Experimentally, MgNi2Sn (Fm-3m) has a volume of 14.17 Å³/atom (diffraction). MgNi2Sn (Fm-3m, no. 225) was studied in WC, where its average volume per atom equals 14 Å3/atom.

Within r²SCAN+D4, Ge3TeF6 (P1, no. 1) is found to have a ΔE vs. competing phases of 111 meV atom⁻¹.

Ta3BN (Cmcm, no. 63) was studied in r²SCAN+rVV10, where its calculated density equals 15.14 g cm⁻³, its ΔE vs. competing phases equals 46 meV atom⁻¹, its atomization energy per atom equals 8.19 eV per atom and its D(EF) equals 0.31 per eV per atom.

AlVS4 (P2/m) was studied in DFT (LDA) (remark: doubtful: it includes the strain energy of another functional's geometry), where its heat of formation equals -0.9 eV per atom.

Within DFT (r2SCAN), Ti5P3H (P63/mcm) is found to have an average volume per atom of 13 Å3/atom.

In experiments on Cu2ZnSiTe4 (I-42m), the density is 5.77 g/cm³ (stannite, 300 K, X-ray). Within r²SCAN+rVV10, stannite-type Cu2ZnSiTe4 is found to have a calculated density of 5.80 g cm⁻³, a ΔE vs. competing phases of 9 meV atom⁻¹ and an atomization energy per atom of 3.30 eV per atom.

NiMnO3 (P212121) (transition: Néel) was studied in PBE force theorem, where its θCW (magnetic force theorem) equals -543 K.

Within r²SCAN+rVV10, LuVO3 (Pnma, no. 62) is found to have an average volume per atom of 11 Å3/atom.

Rb2SbClF4 (Cmcm, no. 63) was studied in DFT (r2SCAN), where its calculated density equals 4.04 g cm⁻³, its ΔE vs. competing phases equals 58 meV atom⁻¹ and its atomization energy per atom equals 3.66 eV per atom.

Within r²SCAN+rVV10 fit to orders, CsCrBr2Cl (Cc) (transition: Néel) is found to have a MFA antiferromagnetic transition temperature T_N by energy-mapping analysis of 428 K, a Weiss constant from a fit to ordered spin states of 302 K, a magnon bandwidth W from a fit to the energies of magnetic configurations of 99 meV and a magnon velocity from energy mapping of 10.0 km/s.

Within r²SCAN+U, VO2 (vanadium dioxide) (Pca2_1, no. 29) is found to have an energy by which FM order is favored over the best competing order of 20.2 meV per magnetic atom.

Within DFT (r2SCAN), GdBiThO2 (I4mm, no. 107) is found to have a magnetization M of 0.0 μ_B/atom.

Within DFT (r2SCAN), Ti3VAl2C2 (P3m1, no. 156) is found to have a calculated density of 4.26 g cm⁻³, a ΔE vs. competing phases of 8 meV atom⁻¹, an atomization energy per atom of 5.88 eV per atom and a D(EF) of 0.43 per eV per atom.

YCu2Al (Fm-3m, no. 225) was studied in DFT (r2SCAN), where its flat-surface solar absorptance equals 45 %, its plasmonic quality factor −ε1/ε2 at 555 nm equals 0.00, its reflectivity R(λ = 555 nm) equals 44 %, its visible light transmittance of a film 10 nm thick equals 31 %, its reflectance contrast between polarisations at 555 nm equals 0 points and its intermediate principal plasma energy normalized to the largest equals 1.

KSnAs (P6_3mc, no. 186) was studied in hybrid DFT (HSE06), where its calculated direct band gap equals 1.001 eV.

PtI2 (platinum diiodide) (C2/m, no. 12) was studied in r²SCAN+D4, where its calculated bandgap equals 0.6 eV.

Within r²SCAN+rVV10, ZnSiTe3 (Pcca, no. 54) is found to have a calculated direct band gap of 1.29 eV.

Within DFT (PBEsol), ordered Ge0.5Si0.5O2 (Cmmm, no. 65) (at the lattice parameters of SnSiO4) is found to have a me* of 0.21 m_e.

Within PBEsol+DMFT at 600 K with U = 6.5 eV, paramagnetic, Mn2O(SO4) (I4_1/amd, no. 141) (u: 6.5, double counting: following, kelvin: 600) is found to have an energy gap from paramagnetic DMFT of 4.0 eV, a DMFT long-time local moment along one axis in the paramagnetic state, maximum over sites of 4.8 μB and a highest DMFT-calculated instantaneous local moment along the quantization axis of 4.86 μB.

An atomically thin sheet of SiSSe (P3m1, no. 156) (2-layer) was studied in MACE-MPA-0+D3(BJ) (machine-learned potential), where its cleavage energy equals 0.4 J/m^2.

Experiment gives Ba2SnO4 (I4/mmm) a = 4.143 Å (neutron powder diffraction). Experiment gives Ba2SnO4 (I4/mmm) a density of 6.4 g/cm³ (nanostructure, experimental, nanocrystalline powder, hydrostatic in toluene). Ruddlesden-Popper barium orthostannate was studied in DFT (PBEsol), where its unit-cell parameter a equals 4.153 Å, its cell parameter along the c axis equals 13.16 Å, its calculated density equals 6.691 g cm⁻³, its mean nearest-neighbour (NN) spacing equals 2.221 Å, its minimum first-shell distance around Sn equals 2.072 Å and its longest center-to-vertex distance in the Sn coordination polyhedron equals 2.077 Å.

Zr2Cu7 (C2/m, no. 12) was studied in DFT (r2SCAN), where its average volume per atom equals 14 Å3/atom.

KCO3 (potassium peroxydicarbonate) (C2/c, no. 15) was studied in DFT (PBEsol), where its calculated density equals 2.11 g cm⁻³.

Within DFT (LDA), NbO (niobium monoxide) (Pm-3m, no. 221) (pressurized to 1.5 GPa) is found to have a DOS within ~0.2 eV of EF of 0.362 states/eV per atom.

ordered HgSe0.5Te0.5 (P-4m2, no. 115) was studied in hybrid DFT (HSE06), where its calculated bandgap equals 0.0 eV.

Cu3Se2 (P4mm, no. 99) was studied in DFT (PBE), where its DOS within ~0.4 eV of EF equals 0.501 states/eV per atom.

Within PBE0@PBE, HfPtSi (F-43m, no. 216) (ε_biax = -0.75% in the (111) plane) is found to have a calculated bandgap of 2.2 eV.

Sr3H5 (P6_3/mcm, no. 193) (NSP calculation) was studied in DFT (r2SCAN), where its average volume per atom equals 16 Å3/atom.

Within DFT (r2SCAN), Na2(N3)F (R-3m) is found to have a magnetization M of 0.0 μ_B/atom.

Within hybrid DFT (HSE06), Na4BaAs2 (R-3m, no. 166) is found to have a calculated direct band gap of 1.28 eV.

Cd substituting for In in InAlO3 (R32) (1 in 8) was studied in DFT (PBE), where its total spin magnetic moment of the cell equals 1 μB and its largest on-site spin moment equals 0.100 μB.

YPtAs (F-43m, no. 216) was studied in DFT (r2SCAN), where its average volume per atom equals 22 Å3/atom.